r2SCAN run on strontium gallate (space group P2_1/m) finished: volume per atom = 13 Å3/atom; vs experiment: SrGa2O4 (P21/c): volume 14.42 Å³/atom (diffraction)
optB86b-vdW run on Cl6 I2 Sn1 (space group C2/m) finished: formation energy from the elements = -0.7 eV atom⁻¹
PBE run on Co1 Pd2 Pt1 Si4 (space group Pm), +3% uniaxial strain along [010] finished: calculated E_gap = 0.0 eV
r2SCAN run on Cs1 Ga1 Se2 (space group C2/c) finished: formation energy from the elements = -1.2 eV atom⁻¹
PET-MAD-S 1.6 (machine-learned potential) run on Al2 As1 Ga1 P2 (space group P3m1), +2% biaxial strain in the (0001) plane finished: total energy per atom referenced to zero strain = 8.730 meV/atom, mean in-plane stress (negative in compression) = 3.201 GPa
PBEsol run on Bi2 Ga3 P1 (space group I-4m2) finished: calculated E_gap = 0.0 eV
PBEsol run on Fe1 Mn1 Pt2 (space group Pmmm), -1% uniaxial strain along [010] finished: a-axis lattice constant = 2.735 Å, unit-cell edge length b = 3.627 Å, c = 5.465 Å, mass density = 15.34 g/cm^3, mean nearest-neighbour distance = 2.647 Å, shortest Pt nearest-neighbour distance = 2.644 Å
r2SCAN+rVV10, averaged at 300 K run on Au1 Li7 N2 (space group Cmmm) finished: average effective mass of holes = 0.27 m_0
r2SCAN+rVV10 run on manganese dibromide (space group C2/m) finished: formation energy from the elements = -1.2 eV atom⁻¹; vs experiment: MnBr2 (trigonal, P-3m1): formation enthalpy -379 kJ/mol (298 K)
PBE run on cubic niobium stannide finished: calculated E_gap = 0.0 eV; vs experiment: band gap 0 eV (A15, a metal, no gap)
MACE-MPA-0 (machine-learned potential) run on Mo1 N1 Ti1 (space group I4_1md) finished: wavenumber of the lowest-lying optical phonon at the Brillouin zone centre (negative if imaginary) = 125.7 cm⁻¹
PBEsol run on As1 H6 Li1 O6 (space group P31c) finished: calculated E_g^dir = 4.48 eV
r2SCAN run on Be2 Co1 Ru1 (space group Fm-3m) finished: mass density = 7.50 g/cm^3, atomisation energy per atom = 4.83 eV atom⁻¹, D(E_F) = 0.69 per eV per atom
r2SCAN+U run on nickel monoxide (space group P6_3/mmc) finished: spontaneous magnetization = 0.00 T, energy of the lowest non-ferromagnetic order relative to the ferromagnetic state = -104 meV per magnetic atom
PBEsol run on hexagonal Na3Sb (space group P63/mmc) finished: average electron effective mass = 0.06 m_0
r2SCAN run on Co1 Cu2 O4 Rh1 (space group C2/m) finished: volume per atom = 11 Å3/atom